Calculated properties

Task: estimate the r2SCAN+U result for Fe2Cr3O12 [Pbcn, orthorhombic].
Answer: volume 15 Å³/atom

Q: What does r2SCAN+rVV10 give for ZnTe [Cmcm]?
A: The share of sunlight that a flat surface absorbs is 63 %, the plasmonic quality −ε1/ε2 at 633 nm is 0.00, the reflectance at 633 nm is 34 %, the transmittance of daylight through a film 10 nm thick is 41 % and the contrast of the reflectance between polarisations at 633 nm is 7 points.

Task: estimate the r2SCAN+rVV10 result for half-Heusler YPdBi.
Answer: magnetic moment 0.0 μB/atom

Q: What does r²SCAN give for Rb2KAu7 [Cmmm, orthorhombic]?
A: The density is 9.70 g/cm³, the energy above competing phases is -3 meV/atom, the cohesive energy is 2.95 eV/atom and the states at Fermi level is 0.23 per eV per atom.

Q: What does GGA-PBEsol give for cubic Laves phase SrRh2?
A: The density is 8.804 g/cm³, the mean distance to the nearest neighbour is 2.850 Å, the lattice constant a is 7.622 Å and the mean distance from the Sr site to its 16 nearest neighbours is 3.195 Å.
Measurements on it find a density of 8.605 g/cm³ (Cu2Mg type (C15)) and a = 7.695 Å (MgCu2 type, sintered under argon).

Task: estimate the r²SCAN result for ScAl(PO4)2 [I-4m2].
Answer: strongest infrared line between 770 and 1250 cm⁻¹ 982 cm⁻¹, share of the strongest infrared line between 770 and 1250 cm⁻¹ in the strength of all 33 %, strength of the strongest infrared line between 770 and 1250 cm⁻¹ 3671 km/mol per formula unit and strength per volume of all the infrared lines between 770 and 1250 cm⁻¹ 53.93 km/mol per Å³

Q: What does GGA-PBEsol give for the (11-20) facet of GaAl3O6 [R-3, rhombohedral] (thickness t = 7.3 Å)?
A: The surface energy is 1.7 J/m2.

Q: What does r²SCAN give for Ti2Be2InC2 [R-3m, rhombohedral]?
A: The formation energy is -0.5 eV/atom.

Task: estimate the r²SCAN result for VCoSi [Pnma].
Answer: density 6.50 g/cm³

Q: What does r2SCAN+D4 give for (CNCl)3(CCl4) [Pm, monoclinic]?
A: The formation energy is 0.1 eV/atom.

Task: estimate the rigid-ion Morse (force field) result for ZnO [Cmc2_1, orthorhombic].
Answer: volume 12 Å³/atom
In experiments on ZnO (P63mc), the volume is 11.90 Å³/atom (298 K, diffraction).

Q: What does r²SCAN give for LiCaSb [Pnma, orthorhombic]?
A: The density is 3.80 g/cm³ and the cohesive energy is 3.18 eV/atom.